Cr1 Fe1 O8 Rb4 (space group Pmn21) was studied in r2SCAN+U (remark: the magnetic order is undecided), where its maximum local magnetic moment equals 1.43 Bohr magnetons, its net magnetization equals 0.09 T and its energetic preference for ferromagnetism over the lowest-lying alternative ordering equals 0.0 meV per magnetic atom.
Cu2 O5 Si1 (space group P-1) was studied in DFT-r2SCAN, where its maximum local magnetic moment equals 0.62 Bohr magnetons and its net magnetization equals 0.00 T.
Co3TeO8 (space group R-3m) was studied in r2SCAN+rVV10 (remark: the magnetic order is undecided), where its maximum local magnetic moment equals 0.23 Bohr magnetons, its net magnetization equals 0.00 T, its abs(P(EF)) equals 0.00 % and its energetic preference for ferromagnetism over the lowest-lying alternative ordering equals -1 meV per magnetic atom.
Bi17 O33 W3 (space group P1) was studied in r2SCAN+U (remark: the magnetic order is undecided), where its maximum local magnetic moment equals 0.35 Bohr magnetons, its net magnetization equals 0.01 T and its energetic preference for ferromagnetism over the lowest-lying alternative ordering equals 0.0 meV per magnetic atom.
Eu1 Mg8 O16 Sr7 (space group Pm) was studied in r2SCAN0 (remark: the magnetic order is undecided), where its maximum local magnetic moment equals 6.79 Bohr magnetons, its net magnetization equals 0.20 T and its energetic preference for ferromagnetism over the lowest-lying alternative ordering equals 0.0 meV per magnetic atom.
Within r2SCAN+U, Li2 Mn1 O2 (space group P-3m1) is found to have a maximum local magnetic moment of 4.28 Bohr magnetons, a net magnetization of 0.00 T and an energetic preference for ferromagnetism over the lowest-lying alternative ordering of -20 meV per magnetic atom.
Within r2SCAN+rVV10, V1 Zn2 (space group I4/mmm) is found to have a maximum local magnetic moment of 1.57 Bohr magnetons, a net magnetization of 0.00 T, an abs(P(EF)) of 0.00 % and an energetic preference for ferromagnetism over the lowest-lying alternative ordering of -128 meV per magnetic atom.
Cs4 Fe2 O5 (space group C2/c) was studied in r2SCAN+U+rVV10, where its maximum local magnetic moment equals 3.60 Bohr magnetons, its net magnetization equals 0.00 T and its energetic preference for ferromagnetism over the lowest-lying alternative ordering equals -145 meV per magnetic atom.
Gd2TaO5 (space group P42/m) was studied in DFT-r2SCAN (remark: the magnetic order is undecided), where its maximum local magnetic moment equals 6.84 Bohr magnetons, its net magnetization equals 0.00 T and its energetic preference for ferromagnetism over the lowest-lying alternative ordering equals -2 meV per magnetic atom.
Ge3 La1 V1 (space group P63/mmc) was studied in DFT-r2SCAN, where its maximum local magnetic moment equals 1.59 Bohr magnetons, its net magnetization equals 0.00 T, its abs(P(EF)) equals 0.00 % and its energetic preference for ferromagnetism over the lowest-lying alternative ordering equals -140 meV per magnetic atom.
Na1 Ni1 O4 Sb1 (space group P2/c) was studied in DFT-r2SCAN, where its maximum local magnetic moment equals 1.62 Bohr magnetons, its net magnetization equals 0.00 T and its energetic preference for ferromagnetism over the lowest-lying alternative ordering equals -4 meV per magnetic atom.
Within DFT-r2SCAN, C11 Mn2 N4 Si13 (space group Cmc21) is found to have a maximum local magnetic moment of 3.78 Bohr magnetons, a net magnetization of 0.00 T and an energetic preference for ferromagnetism over the lowest-lying alternative ordering of -336 meV per magnetic atom.
Within DFT-r2SCAN, Ge1 Nb3 V2 (space group C2/c) is found to have a maximum local magnetic moment of 0.15 Bohr magnetons, a net magnetization of 0.00 T and an abs(P(EF)) of 0.00 %.
Within DFT-r2SCAN, O6 Pb1 Sr1 Tc2 (space group R32) is found to have a maximum local magnetic moment of 1.51 Bohr magnetons, a net magnetization of 0.00 T and an energetic preference for ferromagnetism over the lowest-lying alternative ordering of -335 meV per magnetic atom.
Within DFT-r2SCAN, CuGe2O5 (space group I4/mcm) is found to have a maximum local magnetic moment of 0.69 Bohr magnetons, a net magnetization of 0.00 T and an energetic preference for ferromagnetism over the lowest-lying alternative ordering of -1 meV per magnetic atom.
Nb2 O7 V1 (space group C2/c) was studied in r2SCAN+U+rVV10 (remark: the magnetic order is undecided), where its maximum local magnetic moment equals 0.85 Bohr magnetons, its net magnetization equals 0.10 T and its energetic preference for ferromagnetism over the lowest-lying alternative ordering equals 0.0 meV per magnetic atom.
As2 Ba2 Cd2 Mn1 O2 (space group I4/mmm) was studied in DFT-r2SCAN, where its maximum local magnetic moment equals 4.09 Bohr magnetons, its net magnetization equals 0.00 T and its energetic preference for ferromagnetism over the lowest-lying alternative ordering equals -37 meV per magnetic atom.
GeIr2O6 (space group P42/mnm) was studied in DFT-r2SCAN, where its maximum local magnetic moment equals 0.19 Bohr magnetons, its net magnetization equals 0.00 T and its energetic preference for ferromagnetism over the lowest-lying alternative ordering equals -9 meV per magnetic atom.
Bi1 Cr1 Mg2 (space group I4/mmm) was studied in r2SCAN+rVV10, where its maximum local magnetic moment equals 4.19 Bohr magnetons, its net magnetization equals 0.60 T and its abs(P(EF)) equals 1 %.
Within DFT-r2SCAN, Cu6 F1 Li1 O8 (space group R3m) is found to have a maximum local magnetic moment of 0.23 Bohr magnetons, a net magnetization of 0.13 T, an abs(P(EF)) of 86 % and an energetic preference for ferromagnetism over the lowest-lying alternative ordering of 6.1 meV per magnetic atom.
Within r2SCAN+U, Na1 Ni2 O4 (space group P21/m) (remark: the magnetic order is undecided) is found to have a maximum local magnetic moment of 0.94 Bohr magnetons, a net magnetization of 0.15 T and an energetic preference for ferromagnetism over the lowest-lying alternative ordering of 0.0 meV per magnetic atom.
Bi2 Co2 Pd1 (space group I4/mmm) was studied in DFT-r2SCAN, where its maximum local magnetic moment equals 1.87 Bohr magnetons, its net magnetization equals 0.42 T, its abs(P(EF)) equals 37 % and its energetic preference for ferromagnetism over the lowest-lying alternative ordering equals 7 meV per magnetic atom.
Within r2SCAN+U+rVV10, Fe1 Mo2 O8 Rb1 (space group P-3) is found to have a maximum local magnetic moment of 4.03 Bohr magnetons, a net magnetization of 0.00 T and an energetic preference for ferromagnetism over the lowest-lying alternative ordering of -3.3 meV per magnetic atom. When it is measured, the ordered moment is 3.9 μB (for Fe).
F1 Y3 Zr1 (space group Pm-3m) was studied in r2SCAN+rVV10, where its maximum local magnetic moment equals 0.61 Bohr magnetons, its net magnetization equals 0.00 T, its abs(P(EF)) equals 0.00 % and its energetic preference for ferromagnetism over the lowest-lying alternative ordering equals -12 meV per magnetic atom.
Within r2SCAN+rVV10, Ga2 Sc5 Tl1 (space group I4/mcm) (remark: the magnetic order is undecided) is found to have a maximum local magnetic moment of 0.15 Bohr magnetons, a net magnetization of 0.09 T and an abs(P(EF)) of 13 %.
Within DFT-r2SCAN, Ca1 Sc2 Si2 (space group Pnma) (remark: the magnetic order is undecided) is found to have a maximum local magnetic moment of 0.05 Bohr magnetons, a net magnetization of 0.03 T and an abs(P(EF)) of 50 %.
Bi4 Hf5 (space group I4/m) was studied in r2SCAN+rVV10, where its maximum local magnetic moment equals 0.43 Bohr magnetons, its net magnetization equals 0.10 T and its abs(P(EF)) equals 16 %.
Within DFT-r2SCAN, Al1 La1 Mn3 N4 (space group I41/a) is found to have a maximum local magnetic moment of 3.55 Bohr magnetons, a net magnetization of 0.00 T and an energetic preference for ferromagnetism over the lowest-lying alternative ordering of -424 meV per magnetic atom.